Simulation summary

When InAuHf (#216) is calculated with DFT (r2SCAN), the slope of the CB edge energy vs. temperature at T = 300 K in a fixed cell is -0.10 meV/K, the zero-point renormalization of the conduction band minimum at fixed lattice parameters is -10 meV and the phonon-induced CBM shift at T = 300 K in a fixed cell is -34 meV. We ran DFT (r2SCAN) on Sm3Co2Ge4 (C2/m) and found that its maximum ρλ over the transport axes is 52.3 ×10⁻¹⁶ Ω m². We ran PET-OMat-S (machine-learned potential) on Pb6Pt2SrBa (#38) and found that its mean atomic volume is 30.6 Å³/atom. When AuRb3C4N4 (#161) is calculated with DFT (r2SCAN), the density ρ is 3.468 g/cc, the mean distance to the closest neighbouring atom is 1.694 angstrom, the a is 10.09 angstrom, the unit cell dimension c is 18.18 angstrom and the Rb–neighbour distance averaged over the 10 closest atoms is 3.248 angstrom. We ran DFT (r2SCAN) on Pt4ScSr2Ge3 (#115) and found that its unscreened plasma energy of the conduction electrons is 3.58 eV, its lowest of the three principal unscreened plasma energies is 2.66 eV, its lowest bulk plasmon energy is 13.99 eV, its plasmonic FOM (−Re ε/Im ε) at 633 nm is 0.21, its absorptance averaged over the solar spectrum in the opaque limit is 45 % and its visible light transmittance of a 10 nm film is 43 %. When CsRbBr2 (P4/mmm) is calculated with r²SCAN + spin-orbit coupling, the spin-splitting energy ΔE (VB) is 0.00 meV, the spin-splitting parameter α of the valence band is 0.00 eV Å, the energy separation of the spin-split conduction bands is 0.00 meV and the linear spin-splitting coefficient of the conduction band is 0.00 eV Å. We ran r²SCAN + spin-orbit coupling on ThOBr (R-3m) and found that its spin-splitting energy ΔE (VB) is 0.00 meV, its spin-splitting parameter α of the valence band is 0.00 eV Å, its energy separation of the spin-split conduction bands is 0.00 meV and its linear spin-splitting coefficient of the conduction band is 0.00 eV Å. When ScNi4Li (F-43m) is calculated with OFR2, the enthalpy of formation is -0.34 eV atom⁻¹. We ran DFT (r2SCAN) on Ag3Pd2Ca (#191) and found that its Ca-site Vzz is 3.48 ×10²¹ V/m², its EFG asymmetry (Ca) is 0.00, its size of the Ca NMR quadrupolar coupling CQ is 3.44 MHz, its highest nuclear quadrupole resonance frequency of calcium is 0.737 MHz, its Pd-site Vzz is -3.88 ×10²¹ V/m² and its EFG asymmetry (Pd) is 0.00. We ran DFT (r2SCAN) on CuPt2Se4 (Fd-3m) and found that its 3d orbital population per Cu atom (occupied states) is 9.7, its EF-referenced center of mass of the occupied Cu 3d partial DOS is -2.91 eV, its 5d orbital population per Pt atom (occupied states) is 8.5, its EF-referenced center of mass of the occupied Pt 5d partial DOS is -4.49 eV, its 4p orbital population per Se atom (occupied states) is 4.4 and its EF-referenced center of mass of the occupied Se 4p partial DOS is -4.56 eV. We ran r²SCAN+U on TiHf2O5 (#1) and found that its enthalpy of formation is -3.46 eV atom⁻¹. We ran DFT-PBEsol on lanthanum oxychloride (LaOCl) (#129) and found that its mean atomic volume is 18.9 Å³/atom. In experiments on it, the volume is 19.47 Å³/atom (293 K, diffraction). When electrons in ErBi (Fm-3m) is calculated with r²SCAN + spin-orbit coupling (remark: The undoped crystal's own electrons and holes change the coefficient by 10 μV/K or more up to 10²¹ per cm³ at 300 K, up to 10²¹ at 600 K and up to 10²¹ at 900 K, and the second set's often at heavier doping and lower temperature too. Those values hang on the overlap, and on giving electrons and holes the same relaxation time. r2SCAN can close a real gap. In the DFT code and without spin-orbit coupling, HSE06 gives these bands no gap), the maximum power factor per unit relaxation time (PF/τ) at 300 K is 1.2 ×10¹⁰ W/(m K² s), the maximum power factor per unit relaxation time (PF/τ) at 600 K is 4.6 ×10¹⁰ W/(m K² s) and the maximum power factor per unit relaxation time (PF/τ) at 900 K is 9.9 ×10¹⁰ W/(m K² s). When OsFr2BrClF4 (#42) is calculated with DFT (r2SCAN), the average spin moment per Os atom including induced moments is 2 Bohr magnetons. We ran DFT (r2SCAN) on Zn6Pd5Rh (#65) and found that its lightness in the CIE L*a*b* color space is 78, its redness (a*) is 2, its b* value is 4 and its chroma C* is 4. When MnMoSe4 (P-6m2) is calculated with r²SCAN+rVV10, the Mn-site Vzz is 2.01 ×10²¹ V/m², the EFG asymmetry (Mn) is 0.38, the size of the Mn NMR quadrupolar coupling CQ is 16.1 MHz, the highest nuclear quadrupole resonance frequency of manganese is 4.69 MHz, the Mo-site Vzz is -7.81 ×10²¹ V/m² and the EFG asymmetry (Mo) is 0.05.